Simulation summary

| compound | space group | experiment | functional | remark | enthalpy of formation [eV atom⁻¹] |
|---|---|---|---|---|---|
| HfTiSe3 | P21/m | - | PBEsol | - | -1.26 |
| chrysoberyl (beryllium aluminium oxide) | - | formation enthalpy -2301 kJ/mol (298 K) | r²SCAN | - | -3.24 |
| CaCu3Ga2Nb2O12 | Pn-3 | - | r²SCAN+U | - | -2.20 |
| Li4Mn3Sb(PO4)4 | P1 | - | r²SCAN+U | - | -2.38 |
| YLu3Co4 | Cm | - | MS-B86bl | doubtful: it includes the strain energy of another functional's geometry | -0.15 |
| Al2Ge3 | Fmmm | - | PBEsol | - | 0.16 |
| Sn4NO | I41md | - | optB86b-vdW | doubtful: it includes the strain energy of another functional's geometry | -0.07 |
| C15 ScIr2 | Fd-3m | formation enthalpy -199 kJ/mol (by direct synthesis calorimetry) | r²SCAN | - | -0.81 |
| PbAg2S2 | I41/amd | - | HSE06 | - | -0.28 |
| Co2GaB | Cmcm | - | r²SCAN | - | -0.09 |
| Sr4CuAuAs2 | P4/mmm | - | PBEsol | - | -0.76 |
| Na2SrOsO6 | Fm-3m | - | HSE06 | - | -1.39 |
| Zn5Ga16Sn3As24 | P2 | - | r²SCAN | - | -0.37 |
| CeRh6Ge4 | P-6m2 | - | r²SCAN | - | -0.78 |
| CoFeSb4O12 | Cmmm | - | r²SCAN+U | - | -1.66 |
| ScAu4Al3 | R-3m | - | r²SCAN | - | -0.51 |
| MgPdO3 | R3c | - | r²SCAN+rVV10 | - | -1.55 |
| Hg2ZnTe3 | Imm2 | - | PET-OMAD-S (machine-learned potential) | - | -0.22 |
| Ca3La6BC2Sn3 | C2/m | - | PET-OMAD-S (machine-learned potential) | - | -0.41 |
| BaAgAuF6 | C2 | - | r²SCAN+D3(BJ) | - | -2.17 |
| Au2ZnIn | P4mm | - | r²SCAN | - | -0.18 |
| SrPbO2 | Pmmn | - | r²SCAN | - | -2.01 |
| Pr2SnS5 | Pbam | - | r²SCAN | - | -1.69 |
| Ca3Ti4N7 | C2/m | - | r²SCAN | - | -1.65 |